Computed values

r2SCAN+rVV10 with HSE06 band edges predicts that Pa-3 CuS2(100) on I4/mmm K2MgH4(001) (remark: this method failed a lab check: a barrier's change between two metals on one substrate) has an electron barrier height of 4.11 eV and a hole barrier height of 0.49 eV.
r2SCAN + spin-orbit coupling predicts that electron transport in Ba₃Ge₂B₆O₁₆ in No. 2 has a Seebeck coefficient (1e+18 cm⁻³ doping, 300 K) of -437 μV/K, a Seebeck coefficient (1e+19 cm⁻³ doping, 300 K) of -244 μV/K, a Seebeck coefficient (1e+20 cm⁻³ doping, 300 K) of -87 μV/K and a Seebeck coefficient (1e+21 cm⁻³ doping, 300 K) of -18 μV/K.
DFT-r2SCAN gives Hf₆VIr₅ in No. 65 a net magnetic moment μ of 0.0 Bohr magnetons per atom.
DFT-r2SCAN predicts that HfRh5P in P4/mmm has an average partial charge on hafnium by Bader partitioning of 1.81 e, an average partial charge on rhodium by Bader partitioning of -0.36 e and an average partial charge on phosphorus by Bader partitioning of -0.03 e.
DFT-r2SCAN predicts that La₂TiPt₃Ge₄ in No. 115 has a width of the photon-energy range with hyperbolic dispersion of 0.00 eV and a mean ε2 over 800–2500 nm (interband only, no Drude term) of 27.
DFT-r2SCAN gives the O–H complex (O_N–Hᵢ) in sinoite (Si₂N₂O) (remark: the host may rearrange around O_N–H_i(-2)) a metastable E(1−/2−) - E_VBM of 4.32 eV.
r2SCAN+rVV10 gives BiSb in P4/mmm a mass density of 8.71 g/cm3, an atomisation energy per atom of 2.61 eV atom⁻¹ and a DOS at EF of 0.529 per eV per atom. In experiments on BiSb (R-3m), the density is 8.392 g/cm³ (284.15 K, specific gravity of Bi-Sb alloy).
DFT-r2SCAN gives Ruddlesden-Popper Ba₂ZrO₄ a ∂Pa/∂T at constant strain at 300 K of 3.5 MPa/K, a thermal pressure coefficient along the b axis at 300 K of 3.5 MPa/K and a ∂Pc/∂T at constant strain at 300 K of 3.7 MPa/K.
r2SCAN+rVV10 predicts that CsK2Bi2Br9 in P321 has an in-plane electron effective mass m*ab of 0.42 mₑ and a c-axis electron effective mass of 0.48 mₑ.
MACE-MPA-0 (machine-learned potential) predicts that MgSc3S in Cmmm has an average volume per atom of 23 Å^3/atom.
DFT-r2SCAN gives Mg₅Rh₄Pd in No. 123 a bare Drude plasma energy of 6.02 eV, a minimum unscreened plasma energy over polarizations of 5.11 eV, an energy of the lowest-lying plasmon of 15.11 eV, a Q_LSP (−ε′/ε″) at 633 nm of 0.54, a percentage of solar radiation absorbed by an opaque slab of 32 % and a visible light transmittance of a 10 nm film of 33 %.
DFT-r2SCAN predicts that TiCuGeAs in P4/nmm has a CIELAB a* − b* of 1.3.
DFT-HSE06 predicts that CdAs₂ in No. 98 (biaxially strained by +1% in the (110) plane) has a lattice parameter along the a axis of 8.077 Å, a cell parameter along the c axis of 4.748 Å, a mass density of 5.624 g/cm3, a ⟨dNN⟩ of 2.536 Å, a min. Cd–1NN distance of 2.734 Å and a maximum distance from Cd to its first-shell neighbors of 2.748 Å. When unstrained CdAs2 (I4122) is measured, a = 7.954, c = 4.678 Å and the density is 5.86 g/cm³ (293 K).
r2SCAN+rVV10 predicts that Rb₂MgNp₂S₆ in No. 12 has a principal component of the electric field gradient at the rubidium site of -6.07 ×10²¹ V/m², a ηQ(Rb) of 0.08, a Rb NQCC (absolute value) of 19.6 MHz, a highest zero-field quadrupole resonance frequency of the Rb nuclei of 9.81 MHz, a principal component of the electric field gradient at the magnesium site of -0.38 ×10²¹ V/m² and a ηQ(Mg) of 0.51.
DFT-r2SCAN predicts that kyanite (Al2SiO5) in P-1 (at 600 K) has a frequency ω at which the normalized cumulative κL reaches 50% of 121 cm-1 and a frequency ω at which the normalized cumulative κL reaches 90% of 271 cm-1.
DFT-PBEsol gives Li₄HF₃ in No. 221 (+1.5% [110]/[001] shear strain) a lowest ω_opt(Γ) (< 0 if imaginary) of 233.9 cm-1, a mean electronic dielectric constant ε∞ of 2.364 and a zero-frequency electronic refractive index (directional average) of 1.538.